r²SCAN+rVV10 run on KHf2Se4 in #11 finished: bulk modulus = 36 GPa
r2SCAN meta-GGA run on V2FeRuSb2 in #6 finished: bulk modulus = 117 GPa
r²SCAN+rVV10 run on C4H18Cl6Hg3N2O2S2 in #2 finished: bulk modulus = 25 GPa
r2SCAN meta-GGA run on K4SrU3O12 in Im-3m finished: bulk modulus = 104 GPa
DFT (PBEsol) run on TaIr in P4/mmm finished: bulk modulus = 299 GPa
r2SCAN meta-GGA run on LaRh2Zn2 in #139 finished: bulk modulus = 110 GPa
r2SCAN meta-GGA run on VRu3P2 in #26 finished: bulk modulus = 242 GPa
r2SCAN meta-GGA run on Ba4Nd2Cu5TaO14 in #127 finished: bulk modulus = 116 GPa
r²SCAN+U+rVV10 run on ZrVCl6 in P-31c finished: bulk modulus = 17 GPa
r2SCAN meta-GGA run on BiMg2ScO6 in R3 finished: bulk modulus = 153 GPa
r2SCAN meta-GGA run on Sr2Al(CO3)F5 in P21/c finished: bulk modulus = 67 GPa
r2SCAN meta-GGA run on La2Pd2Ag in #127 finished: bulk modulus = 73 GPa
PET-OMat-S (machine-learned potential) run on Zr10NbW in #2 finished: bulk modulus = 85 GPa
r2SCAN meta-GGA run on Ca3Pt4Ga4 in #217 finished: bulk modulus = 103 GPa
r²SCAN+rVV10 run on CdIn2GeSb4 in I-42m finished: bulk modulus = 47 GPa
r2SCAN meta-GGA run on millerite-type nickel(II) selenide finished: bulk modulus = 74 GPa
r2SCAN meta-GGA run on LaPd in #62 finished: bulk modulus = 72 GPa
r2SCAN meta-GGA run on AgPSe3 in #12 finished: bulk modulus = 22 GPa
r²SCAN+rVV10 run on K2MnTe2 in #72 finished: bulk modulus = 21 GPa
r²SCAN+rVV10 run on Ba3Pd2P2 in #71 finished: bulk modulus = 48 GPa
r2SCAN meta-GGA run on skutterudite Sn3Ir2Se3 in #148 finished: bulk modulus = 104 GPa
SevenNet-0 (machine-learned potential) run on RbPtO6I in #163 finished: bulk modulus = 46 GPa
r²SCAN+rVV10 run on C15H15NO2 in #2 finished: bulk modulus = 13 GPa
r²SCAN+U run on CrVO4-type titanium(III) orthophosphate finished: bulk modulus = 106 GPa [expt.: bulk modulus = 72 GPa (single crystal, room-temperature X-ray diffraction under pressure)]
r2SCAN meta-GGA run on AlB2-type YB2 in P6/mmm finished: bulk modulus = 167 GPa
r2SCAN meta-GGA run on NbVO5 in Pnma finished: bulk modulus = 115 GPa
r2SCAN meta-GGA run on Co2Rh2IrPt2 in #12 finished: bulk modulus = 248 GPa
DFT (PBEsol) run on GaAl4P5 in R3m finished: bulk modulus = 87 GPa
r2SCAN meta-GGA run on ScCo6Ge4 in #187 finished: bulk modulus = 156 GPa
r²SCAN+rVV10 run on sphalerite (zinc(II) sulfide) finished: bulk modulus = 81 GPa [expt.: bulk modulus = 77.6 GPa (zincblende)]
r²SCAN+rVV10 run on Cu3SiSe4 in I-42m finished: bulk modulus = 79 GPa
r2SCAN meta-GGA run on Gd3ONSe2 in #12 finished: bulk modulus = 75 GPa